Mo(111) [Im-3m]/Ba2Bi2O5(10-1) [P21/c] interface; r²SCAN+rVV10 (remark: this method failed a lab check: work of separation); work of separation 2.36 J/m²
AlTiZr (space group P63/mmc); r2SCAN; states at the Fermi level 0.93 per eV per atom
Bi2Te3 (space group C2/m), excess electron self-trapped as a small polaron; r²SCAN+rVV10 (remark: no self-trapped carrier was found); trapping energy 0.00 eV
Al2GaTi3 (space group Cmmm); r2SCAN; states at the Fermi level 0.73 per eV per atom
InLuO3 (space group P63cm); r2SCAN (remark: signs depend on the cell's orientation); piezoelectric strain coefficient (d15) 0.1 pC/N; piezoelectric strain coefficient (d31) -0.1 pC/N; piezoelectric strain coefficient (d33) -0.2 pC/N
ordered Mg2PBr0.5Cl0.5 (space group I-4); vdW-DF2; calculated smallest direct gap 1.976 eV
NbSeBr3 (space group P2/c); r²SCAN+rVV10; lattice thermal conductivity along a at 300 K by the Boltzmann equation in r2SCAN 0.78 W/(m K); lattice thermal conductivity along b at 300 K by the Boltzmann equation in r2SCAN 0.41 W/(m K); lattice thermal conductivity along c at 300 K by the Boltzmann equation in r2SCAN 1.64 W/(m K); free path beyond which half of the heat is carried at 300 K by the Boltzmann equation in r2SCAN 19.9 nm; mean lattice thermal conductivity with one isotope of each element at 300 K by the Boltzmann equation in r2SCAN 0.93 W/(m K); share of the heat-carrying phonons' scattering that is by four-phonon collisions at 300 K by the Boltzmann equation in r2SCAN 10.0 %
Ta2Lu2O7 (space group Fd-3m); HSE06 + spin-orbit coupling; undoped Seebeck coefficient with scattering by density of states (300 K) 87 μV/K; undoped Seebeck coefficient with scattering by density of states (600 K) 109 μV/K; undoped Seebeck coefficient with scattering by density of states (900 K) 98 μV/K
CuBr2 (space group C2/m), at T = 300 K; r²SCAN+rVV10; lattice thermal conductivity 2.9 W/(m K); isotopically pure lattice thermal conductivity 2.9 W/(m K); lattice thermal conductivity in 100 nm grains 2.2 W/(m K); lattice thermal diffusivity 1.8 mm²/s; isochoric heat capacity 1.59 MJ/(m³ K); heat capacity weighted anharmonic linewidth percent of frequency 7.4
Bi3Sr2 (space group Pnna), (100) slab, terminated by half a plane of Bi, with 2 Sr beneath and, on the other side, terminated by half a plane of Bi, with 2 Bi beneath; r²SCAN+rVV10; mean surface energy 0.69 J/m²; mean tensile surface stress averaged over directions 0.5 N/m
33R-SiC (space group R3m), +1% biaxial strain in the (11-20) plane; Tersoff (force field); volume 10.0 Å³/atom; vs measured: unstrained SiC (P3m1): volume 10.33 Å³/atom (diffraction)
Bi4PtRh2 (space group Fdd2); r2SCAN; field gradient's asymmetry (Rh) 0.96